First-principles data

Task: estimate the r2SCAN result for Sc3Mn2RhSi3 in Amm2.
Answer: bulk modulus B 112 GPa

Q: What does MACE-MPA-0 (machine-learned potential) give for orthorhombic Co₃Cr₅ in Cmmm, No. 65?
A: The bulk modulus B is 185 GPa.

Task: estimate the r2SCAN+rVV10 result for tetradymite (Bi₁₄Te₁₃S₈).
Answer: bulk modulus B 30 GPa

Q: What does r2SCAN give for monoclinic Ru₂Y₂B₂C in C2/m, No. 12?
A: The bulk modulus B is 139 GPa.

Q: What does r2SCAN give for filled skutterudite Fe₄GdP₁₂?
A: The bulk modulus B is 164 GPa.

Q: What does LDA give for rhombohedral molybdenum tetraboride in R3̄m, No. 166?
A: The bulk modulus B is 303 GPa.

Task: estimate the r2SCAN result for cubic Co₂MnV in Fm3̄m, No. 225.
Answer: bulk modulus B 188 GPa

Q: What does r2SCAN give for tetragonal tantalum phosphide in I4₁md, No. 109?
A: The bulk modulus B is 215 GPa.
In experiments on it, the bulk modulus is 225 GPa (synchrotron XRD in a diamond anvil cell).

Q: What does r2SCAN+D4 give for tetragonal mercurous fluoride in I4/mmm, No. 139?
A: The bulk modulus B is 50 GPa.

Q: What does r2SCAN give for tetragonal AlZn₂V in P4/mmm, No. 123?
A: The bulk modulus B is 104 GPa.

Task: estimate the r2SCAN result for tetragonal dimanganese nitride in P4₂/mnm, No. 136.
Answer: bulk modulus B 124 GPa

Task: estimate the r2SCAN+rVV10 result for C2H7O8PSr in P21/c.
Answer: bulk modulus B 44 GPa

Q: What does r2SCAN give for tetragonal ordered Mg₀.₂₅Hg₀.₇₅Te in I4̄2m, No. 121?
A: The bulk modulus B is 39 GPa.

Q: What does r2SCAN give for tetragonal Ir₂AgF₁₁ in I4/mcm, No. 140?
A: The bulk modulus B is 33 GPa.

Task: estimate the r2SCAN+U result for rhombohedral Ti₂MnNiO₆ in R3, No. 146.
Answer: bulk modulus B 188 GPa

Task: estimate the r2SCAN result for BaTi2As2O in P4/mmm.
Answer: bulk modulus B 80 GPa

Q: What does r2SCAN give for cubic InZnTi₆ in Pm3̄, No. 200?
A: The bulk modulus B is 108 GPa.

Q: What does r2SCAN give for hexagonal GaCa₃Na₃P₄ in P6₃mc, No. 186?
A: The bulk modulus B is 45 GPa.

Task: estimate the r2SCAN result for LiWSbO6 in R3.
Answer: bulk modulus B 124 GPa

Task: estimate the r2SCAN+rVV10 result for monoclinic Li₂Mg(CO₃)₂·2H₂O in P2₁/c, No. 14.
Answer: bulk modulus B 36 GPa

Task: estimate the MACE-MPA-0+D3(BJ) (machine-learned potential) result for orthorhombic Hg₂BeTe₃ in Cmc2₁, No. 36.
Answer: bulk modulus B 48 GPa

Task: estimate the r2SCAN result for rhombohedral PtPd₂Ca₄ in R3̄m, No. 166.
Answer: bulk modulus B 48 GPa

Task: estimate the r2SCAN result for LaYScZn in P4mm.
Answer: bulk modulus B 46 GPa

Q: What does SevenNet-0 (machine-learned potential) give for tetragonal IrFe₄Ti₅ in P4/mmm, No. 123?
A: The bulk modulus B is 183 GPa.